Formula & Space group & Method & CV at 50 K [J/(mol K)] & CV at 100 K [J/(mol K)] & CV at 200 K [J/(mol K)] & CV at 298 K [J/(mol K)] & CV at 600 K [J/(mol K)] & CV at 1000 K [J/(mol K)] & experiment \\
\hline
VZnO3F & P2_1/m & r2SCAN meta-GGA & 18.6 & 50.4 & 93.0 & 114.6 & 138.0 & 145.2 & - \\
Ga2Mg2Te5 & P-3m1 & r2SCAN+rVV10 & 96.3 & 162.9 & 204.3 & 215.1 & 222.3 & 223.2 & - \\
zircon-type VTmO4 & - & r2SCAN meta-GGA & 18.0 & 51.0 & 90.6 & 110.4 & 135.6 & 144.0 & - \\
K2PtCl6-type TiRb2Cl6 & - & r2SCAN+rVV10 & 91.8 & 153.0 & 198.0 & 211.5 & 221.4 & 223.2 & - \\
Rb2PdF6 & Fm-3m & r2SCAN meta-GGA & 71.1 & 118.8 & 169.2 & 192.6 & 215.1 & 220.5 & - \\
SnZnCu2Te2Se2 & C2 & r2SCAN+rVV10 & 80.0 & 144.8 & 182.4 & 192.0 & 197.6 & 199.2 & - \\
PtTl2Br2Cl4 & I4/mmm & r2SCAN+rVV10 & 111.6 & 163.8 & 202.5 & 213.3 & 221.4 & 223.2 & - \\
ZnTm2BaO5 & Pnma & r2SCAN meta-GGA & 38.7 & 92.7 & 158.4 & 188.1 & 214.2 & 220.5 & - \\
pyrite-type MgSe2 & - & r2SCAN meta-GGA & 21.9 & 46.5 & 65.1 & 70.2 & 73.5 & 74.4 & - \\
BaCr2O4 & Pmmn & r2SCAN+U & 18.9 & 46.9 & 102.2 & 133.0 & 162.4 & 170.1 & - \\
ZrK2O3 & Pnma & r2SCAN meta-GGA & 33.0 & 71.4 & 108.6 & 126.0 & 142.2 & 147.0 & - \\
MnBiBa2S5 & Cmc2_1 & r2SCAN+rVV10 & 81.0 & 149.4 & 198.0 & 211.5 & 221.4 & 223.2 & - \\
pyrochlore Lu2Ge2O7 & Fd-3m & r2SCAN meta-GGA & 30 & 76 & 155 & 202 & 252 & 266 & Lu2Ge2O7 (P43212): heat capacity 220 J/(mol K) (polycrystal, 298 K, DSC at 350-1000 K) \\
phenakite-type BeP2N4 & - & r2SCAN meta-GGA & 2.1 & 14.0 & 52.5 & 86.1 & 140.0 & 160.3 & - \\
NiAs-type MnAs & - & r2SCAN meta-GGA & 13.4 & 32.2 & 44.2 & 47.2 & 49.2 & 49.6 & heat capacity 66.2 J/(mol K) (301 K, ferromagnetic state, below the transition) \\
Co3S4 & Fd-3m & r2SCAN meta-GGA & 15.4 & 61.6 & 126.0 & 149.8 & 168.0 & 172.2 & - \\
BaCrTeO6 & C2 & r2SCAN meta-GGA & 33.3 & 71.1 & 129.6 & 166.5 & 206.1 & 217.8 & - \\
LiNbO3-type PbZnO3 & R3c & r2SCAN meta-GGA & 20.5 & 48.0 & 85.0 & 102.5 & 118.5 & 122.5 & - \\
ScInAs2O8 & I-4m2 & r2SCAN meta-GGA & 29 & 91 & 174 & 217 & 270 & 288 & - \\
Na4Li5B3O9 & C2/c & r2SCAN meta-GGA & 46 & 143 & 277 & 355 & 458 & 496 & - \\
Cd2SeS & I-42d & r2SCAN+rVV10 & 39.6 & 67.2 & 88.4 & 94.4 & 98.4 & 99.2 & - \\
KNO2 & Cm & r2SCAN meta-GGA & 33.2 & 58.0 & 70.8 & 76.4 & 88.0 & 94.4 & KNO2 (rhombic): heat capacity 25.67 cal/(mol K) (298 K) \\
BaAl2P4O14 & P-1 & r2SCAN meta-GGA & 38 & 111 & 239 & 323 & 443 & 489 & - \\
Ni2MgLa2 & P4/mbm & r2SCAN meta-GGA & 65.5 & 101.5 & 118.0 & 121.5 & 124.0 & 124.5 & - \\